According to r2SCAN, hexagonal LuCuSn (space group P6₃mc, No. 186) has a lattice constant a of 4.457 Å, a c lattice constant of 7.114 Å, a theoretical density of 9.692 g/cm3 and a mean nearest-neighbor separation of 2.727 Å. Measurements on it find a = 4.464, c = 7.09 Å (powder and single-crystal XRD).

At the r2SCAN level, orthorhombic Ba₂YGaTe₅ (space group Cmc2₁, No. 36) shows a lattice constant a of 4.487 Å, a lattice parameter b of 20.423 Å and a c lattice constant of 14.277 Å. Measurements on it find a = 4.441, b = 20.035, c = 14.053 Å (153 K, diffraction, on the paper's own axes).

At the HSE06 level, chalcostibite CuSbS₂ (space group Pnma, No. 62) (+3.6% uniaxial strain along [100]) shows a lattice constant a of 6.286 Å, a lattice parameter b of 3.790 Å, a c lattice constant of 14.46 Å, a theoretical density of 4.808 g/cm3, a mean nearest-neighbor separation of 2.363 Å and a shortest S nearest-neighbour distance of 2.334 Å. As measured, CuSbS2 (Pnma) has a = 6.018, b = 3.796, c = 14.495 Å (diffraction, on the paper's own axes). As measured, unstrained CuSbS2 (chalcostibite, Pnma) has a density of 4.95 g/cm³ (natural mineral).

According to r2SCAN, a F-on-N substitution (F_N) (site 2 of 2) in hexagonal Ta₅CN₄ (space group P-6m2, No. 187) (1 in 16) has a lattice constant a of 2.960 Å, a c lattice constant of 14.49 Å, an average distance from the dopant site to its 6 nearest neighbors of 2.315 Å and a per-atom volume change ΔV/V0 of 0.864 %.

At the r²SCAN+rVV10 level, orthorhombic ordered Sn₀.₅Ge₀.₅Se (space group Pmn2₁, No. 31) shows a lattice constant a of 3.963 Å, a lattice parameter b of 11.23 Å and a c lattice constant of 4.574 Å.

According to r²SCAN+D3(BJ), hexagonal YHBr₂ (space group P6₃/mmc, No. 194) (+1.2% biaxial strain in the (0001) plane) has a lattice constant a of 3.862 Å, a c lattice constant of 13.96 Å, a theoretical density of 4.599 g/cm3, a mean nearest-neighbor separation of 2.578 Å, a shortest Br nearest-neighbour distance of 2.926 Å and a d_max from Br to its first coordination shell of 2.926 Å.

According to r2SCAN, monoclinic In₂AlGaP₃As (space group Cm, No. 8) (-0.5% biaxial strain in the (010) plane) has a lattice constant a of 8.061 Å, a lattice parameter b of 8.101 Å, a c lattice constant of 5.729 Å, a theoretical density of 4.386 g/cm3, a mean nearest-neighbor separation of 2.433 Å and a shortest Al nearest-neighbour distance of 2.386 Å.

According to r2SCAN, tetragonal V₂CrCo₉ (space group P4/mmm, No. 123) has a lattice constant a of 3.464 Å, a c lattice constant of 10.40 Å, a theoretical density of 9.106 g/cm3 and a mean nearest-neighbor separation of 2.434 Å.

According to r2SCAN, orthorhombic ordered Hf₀.₅Ti₀.₅Ge₂ (space group Amm2, No. 38) has a lattice constant a of 3.710 Å, a lattice parameter b of 3.723 Å, a c lattice constant of 14.73 Å, a theoretical density of 8.435 g/cm3, a mean nearest-neighbor separation of 2.636 Å and a shortest Ti nearest-neighbour distance of 2.697 Å.

According to PBEsol, rhombohedral RbPrSe₂ (space group R-3m, No. 166) (+0.8% biaxial strain in the (10-10) plane) has a lattice constant a of 4.307 Å, a c lattice constant of 23.75 Å, a theoretical density of 4.992 g/cm3, a mean nearest-neighbor separation of 3.069 Å, a shortest Rb nearest-neighbour distance of 3.448 Å and a d_max from Rb to its first coordination shell of 3.452 Å. Measurements on unstrained RbPrSe2 (R-3m) find a = 4.352, c = 23.655 Å (153 K, X-ray diffraction).

At the AM05 level, cubic Eu (space group Im-3m, No. 229) shows a lattice constant a of 4.267 Å.

At the r2SCAN level, tetragonal Zr₂AgCu (space group P4mm, No. 99) shows a lattice constant a of 3.383 Å, a c lattice constant of 6.528 Å, a theoretical density of 7.863 g/cm3, a mean nearest-neighbor separation of 2.818 Å and a mean bond length at the Zr site for 14-fold coordination of 3.139 Å.

At the r2SCAN level, an Al-on-Ge substitution (Al_Ge) (next to 6 Fe and 3 Ta) in hexagonal TaFeGe (space group P-62m, No. 189) (16.7% Al) (remark: doubtful: the cells may be in different spin or electronic states, so their differences needn't come from the stated change) shows a lattice constant a of 6.585 Å, a c lattice constant of 3.418 Å, an average distance from the dopant site to its 9 nearest neighbors of 2.514 Å and a per-atom volume change ΔV/V0 of 2.949 %.

According to vdW-DF2, orthorhombic In₂Te₃ (space group Imm2, No. 44) has a lattice constant a of 4.597 Å, a lattice parameter b of 13.780 Å and a c lattice constant of 6.522 Å.

According to r2SCAN, tetragonal ordered MgS₀.₅Se₀.₅ (space group P-4m2, No. 115) has a lattice constant a of 4.100 Å, a c lattice constant of 5.787 Å, a theoretical density of 2.725 g/cm3 and a mean nearest-neighbor separation of 2.488 Å.

According to AM05, rutile ZnF₂ (space group P4₂/mnm, No. 136) has a lattice constant a of 4.743 Å and a c lattice constant of 3.134 Å. As measured, it has a = 4.703, c = 3.134 Å (rutile).